Calculated properties

r²SCAN run on Ga2CuCa8 in C2/m finished: energy above hull = 42 meV/atom, cohesive energy = 2.60 eV/atom, states at Fermi level = 0.63 per eV per atom, unenhanced Sommerfeld coefficient = 16.3 mJ/(mol K²), density = 2.59 g/cm³
r²SCAN run on AlCo2Tm2 in Immm finished: energy above hull = 5 meV/atom, states at Fermi level = 0.72 per eV per atom, unenhanced Sommerfeld coefficient = 8.50 mJ/(mol K²), density = 9.00 g/cm³, net moment without 4f moments = 0.00 μB per formula unit
r²SCAN run on Au4AgMg2Y in R-3m finished: energy above hull = 93 meV/atom, cohesive energy = 3.57 eV/atom, states at Fermi level = 0.37 per eV per atom, unenhanced Sommerfeld coefficient = 6.96 mJ/(mol K²), density = 11.03 g/cm³, formation energy with spin-orbit coupling = -0.563 eV/atom
r²SCAN run on Mn3P in Cmcm finished: energy above hull = 2 meV/atom, cohesive energy = 3.68 eV/atom, states at Fermi level = 0.32 per eV per atom, unenhanced Sommerfeld coefficient = 3.04 mJ/(mol K²), density = 6.30 g/cm³ [measured: Mn3P (I-4): Sommerfeld coefficient 104 mJ/(mol K²), density 6.698 g/cm³ (X-ray)]
r²SCAN run on UIn2BiO8 in Cmmm finished: energy above hull = 63 meV/atom, cohesive energy = 5.02 eV/atom, states at Fermi level = 0.10 per eV per atom, unenhanced Sommerfeld coefficient = 2.8 mJ/(mol K²), density = 7.99 g/cm³, formation energy with spin-orbit coupling = -2.064 eV/atom
r²SCAN run on PtSr2Ge2 in C2/m finished: energy above hull = 80 meV/atom, cohesive energy = 4.21 eV/atom, states at Fermi level = 0.45 per eV per atom, unenhanced Sommerfeld coefficient = 5.30 mJ/(mol K²), density = 6.82 g/cm³, formation energy with spin-orbit coupling = -0.799 eV/atom
r²SCAN run on Au3Pd3Mn2 in Immm finished: energy above hull = 98 meV/atom, cohesive energy = 3.93 eV/atom, states at Fermi level = 0.25 per eV per atom, unenhanced Sommerfeld coefficient = 4.64 mJ/(mol K²), density = 13.24 g/cm³, formation energy with spin-orbit coupling = -0.305 eV/atom
r²SCAN run on Ga3PtLa in I-4m2 finished: energy above hull = 92 meV/atom, cohesive energy = 4.46 eV/atom, states at Fermi level = 0.40 per eV per atom, unenhanced Sommerfeld coefficient = 4.65 mJ/(mol K²), density = 9.19 g/cm³, formation energy with spin-orbit coupling = -0.819 eV/atom
r2SCAN+U+rVV10 run on MnAgTl2Br6 in R-3 finished: energy above hull = 34 meV/atom, states at Fermi level = 0.14 per eV per atom, unenhanced Sommerfeld coefficient = 3.4 mJ/(mol K²), density = 6.04 g/cm³, formation energy with spin-orbit coupling = -0.812 eV/atom
r²SCAN run on V4WMo5 in P4/mmm finished: energy above hull = 12 meV/atom, cohesive energy = 5.60 eV/atom, states at Fermi level = 0.55 per eV per atom, unenhanced Sommerfeld coefficient = 12.9 mJ/(mol K²), density = 9.86 g/cm³, formation energy with spin-orbit coupling = -0.115 eV/atom
r²SCAN run on AlY3O in Pm-3m finished: energy above hull = 12 meV/atom, cohesive energy = 5.24 eV/atom, states at Fermi level = 0.57 per eV per atom, unenhanced Sommerfeld coefficient = 6.75 mJ/(mol K²), density = 4.89 g/cm³
r²SCAN run on Pt2Zr2Sr in I4/mmm finished: energy above hull = 69 meV/atom, cohesive energy = 5.81 eV/atom, states at Fermi level = 0.52 per eV per atom, unenhanced Sommerfeld coefficient = 6.10 mJ/(mol K²), density = 9.21 g/cm³, formation energy with spin-orbit coupling = -0.896 eV/atom